{"formula": "scandium vanadate", "sg": "C2/m, monoclinic", "xc": "GW (G₀W₀@HSE06)", "calculated band-gap energy [eV]": 4.6, "experimental value": "ScVO4 (I41/amd): optical gap 3.49 eV (77 K, lowest band of the luminescence excitation spectrum)"}
{"formula": "CsReBrCl3", "sg": "Ama2, orthorhombic", "xc": "r2SCAN+rVV10", "mean Bader effective charge QB of Cs [e]": 0.88, "mean Bader effective charge QB of Re [e]": 1.25, "mean Bader effective charge QB of Br [e]": -0.37, "mean Bader effective charge QB of Cl [e]": -0.58}
{"formula": "EuIrSi3 (001)", "sg": "I4mm, tetragonal", "case": "outermost layer half a plane of Eu, subsurface Si", "xc": "DFT-r2SCAN", "workfunction [eV]": 3.0}
{"formula": "rubidium hexachlorostannate", "sg": "Fm-3m, cubic", "xc": "r2SCAN+rVV10", "rate of change of the band gap with pressure [meV/GPa]": -86.4, "calculated slope of Eg versus the natural logarithm of volume [eV]": 1.58, "calculated slope of the minimum direct gap vs. ln(V/V0) [eV]": 1.58, "hydrostatic bulk modulus [GPa]": 18.2}
{"formula": "PbMgS2", "sg": "P3m1", "case": "at 2 GPa", "xc": "DFT-PBEsol", "calculated minimum vertical band gap [eV]": 1.346}
{"formula": "Mn2ReAl5", "sg": "Amm2, orthorhombic", "xc": "SevenNet-l3i5 (machine-learned potential)", "enthalpy of formation [eV/atom]": -0.2}
{"formula": "Pd3Al", "sg": "P4/mbm, tetragonal", "case": "neutral Pd vacancy defect (13-fold site), calculated in a cell of 32 atoms", "xc": "r2SCAN+SOC", "near-Fermi-level density of states (DOS, window half-width ≈ 0.4 eV) [states/eV per atom]": 0.503}
{"formula": "Rh6PdPt", "sg": "C2/m, monoclinic", "xc": "DFT-r2SCAN", "real relative permittivity (n² − k²) at 633 nm": -35, "imaginary dielectric function ε2(633 nm)": 30}
{"formula": "MgCdZn4O6", "case": "(100) film, ~13 Å slab cut parallel to {001} of the tetragonal parent structure, with Cu occupying the outermost Zn sites", "xc": "DFT-PBEsol", "remark": "doubtful", "workfunction [eV]": 5.4}
{"formula": "InAl2As3", "sg": "Cc, monoclinic", "case": "In-site Sn", "xc": "r2SCAN+rVV10 with HSE06 band edges", "(+/0) level relative to the valence band maximum [eV]": 1.72, "(+/0) level's depth below the conduction band minimum [eV]": 0.31, "(0/-) level relative to the valence band maximum [eV]": 1.94, "(0/-) level's depth below the conduction band minimum [eV]": 0.09}
{"formula": "Ho4OsBr4", "sg": "C2/c, monoclinic", "xc": "r2SCAN+rVV10", "average Bader volume of Ho [Å3]": 17.9, "average Bader volume of Os [Å3]": 34.0, "average Bader volume of Br [Å3]": 34.0}
{"formula": "IrP3O9", "sg": "P-1, triclinic", "case": "holes", "xc": "HSE06+SOC", "remark": "The holes are so heavy that they may hop rather than move in bands, which the calculation assumes", "S at carrier concentration 1e+18 cm⁻³ and T = 900 K [μV/K]": 782, "S at carrier concentration 1e+19 cm⁻³ and T = 900 K [μV/K]": 583, "S at carrier concentration 1e+20 cm⁻³ and T = 900 K [μV/K]": 384, "S at carrier concentration 1e+21 cm⁻³ and T = 900 K [μV/K]": 181}
{"formula": "uranyl metaborate", "case": "B-site Be in a sheet, 1/6 substitution", "xc": "HISS", "electron affinity (EA) [eV]": 8.1}
{"formula": "EuPaAs2", "sg": "R-3m, rhombohedral", "xc": "r2SCAN+rVV10", "size of the spin moment per europium atom with spin-orbit interaction included [μ_B]": 6.69, "size of the spin moment per protactinium atom with spin-orbit interaction included [μ_B]": 0.36}
{"formula": "CaTiTeO6", "sg": "P312, trigonal", "xc": "DFT-r2SCAN", "Ti 3d PDOS per atom integrated over occupied states": 1.9, "centre of gravity of the occupied Ti 3d states with respect to the top of the valence band [eV]": -2.67, "Te 5s PDOS per atom integrated over occupied states": 0.7, "centre of gravity of the occupied Te 5s states with respect to the top of the valence band [eV]": -8.62, "Te 5p PDOS per atom integrated over occupied states": 1.2, "centre of gravity of the occupied Te 5p states with respect to the top of the valence band [eV]": -4.87}
{"formula": "LaScPd2", "sg": "P4/mmm", "xc": "DFT-PBEsol", "calculated band-gap energy [eV]": 0.0}